{"compound": "GaCu4Ni4", "space_group": "I4/mmm, No. 139", "method": "r2SCAN meta-GGA", "energy above the convex hull [meV per atom]": 65, "cohesive energy Ec [eV/atom]": 4.17, "electronic DOS g(EF) [per eV per atom]": 0.53, "band value of the electronic specific heat coefficient [mJ/(mol K²)]": 11.25, "density [g/cc]": 9.23}
{"compound": "TbCl2F", "space_group": "C2/c, No. 15", "method": "r2SCAN meta-GGA", "molar heat capacity at constant volume at 50 K [J/(mol K)]": 26.8, "molar heat capacity at constant volume at 100 K [J/(mol K)]": 59.6, "molar heat capacity at constant volume at 200 K [J/(mol K)]": 84.4, "molar heat capacity at constant volume at 298 K [J/(mol K)]": 92.0, "molar heat capacity at constant volume at 600 K [J/(mol K)]": 97.6, "molar heat capacity at constant volume at 1000 K [J/(mol K)]": 98.8}
{"compound": "InAsS", "space_group": "P21/m, No. 11", "method": "PET-OMAD-S (machine-learned potential)", "lowest zone-centre optic mode frequency (negative when imaginary) [cm^-1]": 32.25, "average linear thermal expansion coefficient at 300 K [×10⁻⁶ K⁻¹]": 22.18, "overall Grueneisen parameter (T = 300 K)": 2.084, "Cp(300 K) [J/(mol K)]": 74.01, "S(298.15 K) [J/(mol K)]": 110.40}
{"compound": "Zn3Ti2Zr4C3", "space_group": "C2/c, No. 15", "method": "r2SCAN meta-GGA", "energy above the convex hull [meV per atom]": 76, "cohesive energy Ec [eV/atom]": 5.58, "electronic DOS g(EF) [per eV per atom]": 0.54, "band value of the electronic specific heat coefficient [mJ/(mol K²)]": 15.4, "density [g/cc]": 6.14}
{"compound": "CoTi", "space_group": "Pm-3m, No. 221", "system": "+2% equibiaxial strain in (110), other strain components zero", "method": "PBEsol+DMFT", "Sommerfeld coefficient γ [mJ/(mol K²)]": 10.360}
{"compound": "delafossite CoPdO2", "space_group": "R-3m, No. 166", "system": "sheared by +1.2% between the [11-20] and [0001] axes", "method": "PBEsol+DMFT", "Sommerfeld coefficient γ [mJ/(mol K²)]": 1.400, "measured": "unstrained CoPdO2 (R-3m): Sommerfeld coefficient = 1.28 mJ/(mol K²)"}
{"compound": "HfTiNb4", "space_group": "P-1", "method": "r2SCAN meta-GGA", "energy above the convex hull [meV per atom]": 65, "cohesive energy Ec [eV/atom]": 6.07, "electronic DOS g(EF) [per eV per atom]": 1.32, "band value of the electronic specific heat coefficient [mJ/(mol K²)]": 18.66, "density [g/cc]": 8.91, "energy of formation including the spin-orbit interaction [eV/atom]": 0.058}
{"compound": "Gd2C2Cl", "space_group": "C2/c", "method": "r2SCAN meta-GGA", "energy above the convex hull [meV per atom]": 0.0, "cohesive energy Ec [eV/atom]": 5.98, "electronic DOS g(EF) [per eV per atom]": 0.23, "band value of the electronic specific heat coefficient [mJ/(mol K²)]": 2.65, "density [g/cc]": 6.74}
{"compound": "Y8P4S3", "space_group": "C2/m, No. 12", "method": "r2SCAN meta-GGA", "energy above the convex hull [meV per atom]": 18, "cohesive energy Ec [eV/atom]": 5.65, "electronic DOS g(EF) [per eV per atom]": 0.43, "band value of the electronic specific heat coefficient [mJ/(mol K²)]": 15.2, "density [g/cc]": 4.43}
{"compound": "Rh9HfSc2", "space_group": "P4/mmm, No. 123", "method": "r2SCAN meta-GGA", "energy above the convex hull [meV per atom]": 0.0, "cohesive energy Ec [eV/atom]": 5.97, "electronic DOS g(EF) [per eV per atom]": 0.92, "band value of the electronic specific heat coefficient [mJ/(mol K²)]": 26.0, "density [g/cc]": 11.12, "energy of formation including the spin-orbit interaction [eV/atom]": -0.686}
{"compound": "Ba3Y2O6", "space_group": "R-3c", "method": "r2SCAN, quasi-harmonic to first order, at constant pressure, with the electrons' part, if any", "heat capacity at constant pressure at 300 K (r2SCAN) [J/(mol K)]": 245}
{"compound": "behierite (tantalum orthoborate) (TaBO4)", "method": "a learned potential, quasi-harmonic to first order, at constant pressure, without any electrons' part, on a structure that the potential relaxed and DFT didn't", "Cp at 300 K (MLIP) [J/(mol K)]": 88.2}
{"compound": "W7V", "space_group": "R-3m, No. 166", "method": "r2SCAN meta-GGA", "energy above the convex hull [meV per atom]": 0.0, "cohesive energy Ec [eV/atom]": 7.61, "electronic DOS g(EF) [per eV per atom]": 0.38, "band value of the electronic specific heat coefficient [mJ/(mol K²)]": 7.20, "density [g/cc]": 17.83, "energy of formation including the spin-orbit interaction [eV/atom]": -0.049}
{"compound": "BaTe4O9", "space_group": "C2/c, No. 15", "method": "r2SCAN, harmonic, at constant volume", "harmonic vibrational heat capacity at 298 K calculated with r2SCAN [J/(mol K)]": 279}
{"compound": "Al5TiZr6", "space_group": "Immm, No. 71", "method": "r2SCAN meta-GGA", "energy above the convex hull [meV per atom]": 91, "cohesive energy Ec [eV/atom]": 5.13, "electronic DOS g(EF) [per eV per atom]": 0.69, "band value of the electronic specific heat coefficient [mJ/(mol K²)]": 19.4, "density [g/cc]": 5.20}
{"compound": "Si0.93Al0.07OxNy glass (N/(N+O) = 0.72)", "method": "r2SCAN+rVV10", "remark": "a learned potential made the glass", "vibrational entropy (300 K) [k_B per atom]": 1.29, "ZPE [meV per atom]": 109}